What is the first ionization energy of Br? It is 11.81 eV.

What is the first ionization energy of Kr? It is 14.00 eV.

The first ionization energy of Rb is 4.18 eV.

The first ionization energy of the Sr atom is 5.69 eV.

Y has a first ionization energy of 6.22 eV.

Zr has a first ionization energy of 6.63 eV.